DFT results

RbCaICl2 [P4/mmm]; r2SCAN+rVV10; V$_{zz}$(Rb) 1.64 ×10²¹ V/m²; (V$_{xx}$ − V$_{yy}$)/V$_{zz}$ at the Rb site 0.00; absolute value of the nuclear quadrupole coupling constant of rubidium 5.28 MHz; maximum rubidium nuclear quadrupole resonance (NQR) frequency 2.64 MHz; V$_{zz}$(Ca) 2.65 ×10²¹ V/m²; (V$_{xx}$ − V$_{yy}$)/V$_{zz}$ at the Ca site 0.00
F$_5$FrMnTl [Pmmm]; r²SCAN; volume per atom 21 Å³/atom
C$_{10}$H$_9$NO$_4$ [P$\bar{1}$]; r2SCAN+rVV10; hull distance 336 meV per atom; cohesive energy 5.00 eV per atom; crystal density 1.57 g/cm3
MgNa$_6$Sn$_2$(001) slab [C2/m], thickness t = 9.2 Å; r2SCAN+SOC (remark: doubtful: it includes the strain energy of another functional's geometry); specific surface energy 0.3 J m-2
Br$_4$H$_3$Tl(02$\bar{2}$1) slab [R$\bar{3}$c]; r2SCAN+rVV10; specific surface energy 0.2 J m-2
SrCaAuP [Cm]; PET-OMat-S (machine-learned potential); incompressibility 29 GPa
Ir$_{12}$TaTi$_3$ [P4/mmm]; r²SCAN; free-carrier plasma energy without interband screening 5.52 eV; minimum unscreened plasma energy over polarizations 5.27 eV; percentage of solar radiation absorbed by an opaque slab 39 %; T$_{vis}$ of a 10 nm film 9 %; width of the photon-energy range with hyperbolic dispersion 0.00 eV; average interband dielectric loss factor ε″ over the 800–2500 nm band 30
P$_2$S$_3$ [P2$_1$/c]; r2SCAN+rVV10; first-order pressure coefficient of the electronic gap -121 meV/GPa; theoretical hydrostatic deformation potential of the gap (dE_g/dlnV) 1.64 eV; theoretical a$_V$ (lowest direct gap) 0.38 eV; K 13.6 GPa
r-BS [R-3m], O on S's site; r2SCAN+rVV10 with HSE06 band edges; acceptor level (0/−) above E$_v$ 2.32 eV; acceptor level (0/−) below E$_c$ 0.64 eV
Pt$_3$V [Pm$\bar{3}$m], at p = 1.5 GPa; GGA-PBEsol; lattice parameter a 3.861 Å; crystal density 18.35 g/cm3; mean nearest-neighbour distance 2.730 Å; min. V–1NN distance 2.730 Å; longest V–neighbour distance in the first coordination sphere 2.730 Å; ΔV/V -0.537 % [experiment: Pt3V (Pm-3m) at ambient pressure: a = 3.879 Å (diffraction)]
AgGa$_2$S$_5$Sb, substitutional tin impurity at the antimony site ($\mathrm{Sn_{Sb}}$) in a sheet, site fraction 1/4; DFT-LDA (remark: doubtful); work function 4.5 eV
KYHf3CN4 [P63mc]; r²SCAN; crystal density 8.82 g/cm3; energy relative to the most stable decomposition products 48 meV per atom; cohesive energy 6.63 eV per atom
LaO$_6$ScTc [C2]; r²SCAN; saturation magnetization 0.097 T
HoFeO3 [Pnma]; r2SCAN+rVV10, with HSE06's ε∞; ε(0) 27
NOSe$_2$Y$_3$ [C2/m]; r²SCAN; absolute value of the nuclear quadrupole coupling constant of nitrogen 0.875 MHz; maximum nitrogen nuclear quadrupole resonance (NQR) frequency 0.698 MHz
Co$_3$TiZr$_2$ [Imma]; r²SCAN; Fermi-level density of states 0.55 per eV per atom
P$_2$S$_3$Sc$_6$Si [C2/m]; r²SCAN; NN Sc–P separation 2.60 Å; NN Sc–Si separation 2.63 Å; NN Sc–S separation 2.66 Å
GaN, hydrogen–arsenic defect pair ($\mathrm{H_{i}}$–$\mathrm{As_{N}}$); HSE; pairing energy for Fermi energy at the valence band edge (positive if bound) -0.32 eV; pairing energy for Fermi energy at mid-gap (positive if bound) 0.09 eV; pairing energy for Fermi energy at the conduction band edge (positive if bound) 0.41 eV; pairing energy for neutral defects (positive if bound) 0.09 eV
S$_2$Se$_2$Te$_2$W$_3$ [P3m1], P3m1 ordered phase, 0% dissimilar pairs; PET-OMAD-S+D3(BJ) (machine-learned potential); volume per atom 20 Å³/atom
O$_3$SrZn$_2$ [Immm]; optB86b-vdW; hole conductivity effective mass (directional harmonic mean) 1.026 m0
S$_4$Se$_2$SnW$_2$, free-standing 2D crystal; r²SCAN; lattice parameter a 3.343 Å; unit cell dimension b 17.94 Å; mean nearest-neighbour distance 2.465 Å; geometric thickness (center to center of the outermost atoms) 3.444 Å; average nearest-neighbor distance around S (CN = 3) 2.501 Å
monoclinic CH₃CoNa₃O₇P₂ [P2₁/m, monoclinic]; HSE; electronic contribution to the dielectric constant 2.46; RI 1.57; birefringence δ 0.023; below-gap reflectance 0.049; electronic polarizability 15.0 Å³ per formula unit
C$_9$GeSn$_2$ [P3m1]; r²SCAN; lowest optical phonon frequency at Γ (imaginary shown as negative) -76.74 cm^-1
SnTiZn [Amm2]; r²SCAN; Fermi-level density of states 0.44 per eV per atom